## ScNi6P4 (#187), neutral interstitial carbon, simulation box of 33 atoms
HSE12s results
density of states within about 0.4 eV of the Fermi energy: 0.265 states/eV per atom

## Fe2B (I4/mcm)
r2SCAN results
density of states within about 0.4 eV of the Fermi energy: 0.490 states/eV per atom
spin polarization near the Fermi level: -33.88 %
maximum spin magnetic moment on a single atom: 2.324 μ_B
measured: ordered moment 1.9 μB (tetragonal CuAl2-type, for Fe)

## ordered PtSe1.2Te0.8 (#156), selenium-site chlorine (site 4 of 6), sublattice concentration 1/18
MS1 results
density of states within about 0.4 eV of the Fermi energy: 0.318 states/eV per atom

## TiAu8 (#139), neutral gold vacancy (next to 10 Au and 2 Ti), simulation box of 27 atoms
HSE06 results
density of states within about 0.4 eV of the Fermi energy: 0.500 states/eV per atom

## Fe2CoNiGe8 (#71)
r2SCAN results
density of states within about 0.4 eV of the Fermi energy: 0.270 states/eV per atom
spin polarization near the Fermi level: 32.50 %
maximum spin magnetic moment on a single atom: 1.066 μ_B

## HfZr6In (Amm2)
mTASK results
density of states within about 0.4 eV of the Fermi energy: 1.015 states/eV per atom

## CrPt2 (#69), neutral platinum vacancy, simulation box of 36 atoms
r2SCAN+rVV10 results
density of states within about 0.4 eV of the Fermi energy: 0.663 states/eV per atom
spin polarization near the Fermi level: 0.76 %
net μ_spin per cell: 0.220 μ_B
maximum spin magnetic moment on a single atom: 3.034 μ_B

## ZrNb3V8 (#156), neutral niobium vacancy (next to 4 Nb and 12 V), simulation box of 36 atoms
r2SCAN results
density of states within about 0.4 eV of the Fermi energy: 1.237 states/eV per atom

## Ni5Co2Ag4 (#8)
PBEsol results
density of states within about 0.4 eV of the Fermi energy: 1.189 states/eV per atom
spin polarization near the Fermi level: -68.63 %
maximum spin magnetic moment on a single atom: 1.837 μ_B

## famatinite (Cu3SbS4), sulfur-site bismuth, sublattice concentration 1/16
PBEsol results
density of states within about 0.4 eV of the Fermi energy: 0.376 states/eV per atom

## Ti3Mo2Pt (P4/mmm), neutral Pt-on-Mo antisite, 24-atom cell
r2SCAN+D3(BJ)-ATM results
density of states within about 0.4 eV of the Fermi energy: 0.775 states/eV per atom

## AuCu6Sn5 (#187), copper-site platinum (site 1 of 3), sublattice concentration 1/18
HSE06 results
density of states within about 0.4 eV of the Fermi energy: 0.287 states/eV per atom

## Ti2Pd2Au2InAl (P-4m2)
HSE06 results
density of states within about 0.4 eV of the Fermi energy: 0.426 states/eV per atom

## Cu3Al (#194), neutral interstitial hydrogen, simulation box of 24 atoms
r2SCAN results
density of states within about 0.4 eV of the Fermi energy: 0.274 states/eV per atom

## ordered Hf0.5Zr0.5AuGe2 (#99), neutral gold on the hafnium site, simulation box of 32 atoms
r2SCAN results
density of states within about 0.4 eV of the Fermi energy: 0.376 states/eV per atom

## TaMnIrRh (#119)
PBEsol results
density of states within about 0.4 eV of the Fermi energy: 0.833 states/eV per atom
modulus of rigidity (Hill average): 120.2 GPa
Hill-averaged Young's modulus: 309.4 GPa
maximum spin magnetic moment on a single atom: 2.650 μ_B
Poisson's ratio (Hill): 0.287
aggregate compressional wave velocity VP: 5.086 km/s

## Ge2MnSe4 (#166)
rVV10 results
density of states within about 0.4 eV of the Fermi energy: 0.485 states/eV per atom
spin polarization near the Fermi level: -4.14 %
maximum spin magnetic moment on a single atom: 3.086 μ_B

## Hf2Cr3Si (P63/mmc)
SCAN+rVV10 results
density of states within about 0.4 eV of the Fermi energy: 0.864 states/eV per atom

## Cu3Au-type PtNi3, platinum-site arsenic, sublattice concentration 1/8
PBEsol results
density of states within about 0.4 eV of the Fermi energy: 1.523 states/eV per atom
net μ_spin per cell: 15.4 μ_B
maximum spin magnetic moment on a single atom: 0.625 μ_B

## Mg3Hf5ZrN3 (#8)
OFR2 results
density of states within about 0.4 eV of the Fermi energy: 0.533 states/eV per atom

## Y4PtAl3 (#25)
r2SCAN+SOC results
density of states within about 0.4 eV of the Fermi energy: 0.759 states/eV per atom

## Nb5WPtAl (#25)
r2SCAN+rVV10 results
density of states within about 0.4 eV of the Fermi energy: 1.095 states/eV per atom

## Ti3NbGe8 (#21)
HSE06 results
density of states within about 0.4 eV of the Fermi energy: 0.247 states/eV per atom

## Ca2LaAlN (P4/mmm), neutral La-on-Ca antisite, 30-atom cell
v2-sregTM results
density of states within about 0.4 eV of the Fermi energy: 0.707 states/eV per atom

## beta-W, substitutional nickel atom (12-fold site), sublattice concentration 1/32
r2SCAN results
density of states within about 0.4 eV of the Fermi energy: 0.435 states/eV per atom

## ThSi2-type USi2
optB86b-vdW results
density of states within about 0.4 eV of the Fermi energy: 2.017 states/eV per atom

## SrCuGa6 (#123), neutral interstitial oxygen, simulation box of 32 atoms
vdW-DF2 results
density of states within about 0.4 eV of the Fermi energy: 0.242 states/eV per atom

## HfRhAs (#62), neutral interstitial boron, simulation box of 24 atoms
mBEEF results
density of states within about 0.4 eV of the Fermi energy: 0.352 states/eV per atom

## Ga2Al2N3As (#6)
PBEsol results
density of states within about 0.4 eV of the Fermi energy: 0.038 states/eV per atom

## InGa3N2As2 (Cmm2), Si substituting for In, 1 in 4
PBEsol results
density of states within about 0.4 eV of the Fermi energy: 0.113 states/eV per atom

## ordered NbSnS3.5Se0.5 (#156)
r2SCAN+rVV10 results
density of states within about 0.4 eV of the Fermi energy: 0.464 states/eV per atom

## FeNi7B4 (#35), +1.5% shear, axes [001] and [010]
PBEsol+SOC results
density of states within about 0.4 eV of the Fermi energy: 0.707 states/eV per atom
maximum spin magnetic moment on a single atom: 1.646 μ_B
max. abs. orbital moment on a single atom: 0.023 μ_B